Computed values

formula, space group, experiment, functional, average volume per atom [Å³/atom]
VMnAs, P4/nmm, volume = 14.97 Å³/atom (diffraction), N12, 12.5
Mg2ScTaN4, P2/m, -, r²SCAN, 10.7
Bi11In20NbSe48, P1, -, r2SCAN+rVV10, 28.2
Zr3ZnAl3, C2/m, -, r²SCAN, 18.8
MgHfCu4, F-43m, -, PBEsol, 13.9
Ti2Al3, C2/m, -, PBEsol, 15.9
ordered PbS0.2Se0.8, R3m, -, HISS, 37.3
SrSc3As3, P4/nmm, -, r²SCAN, 23.5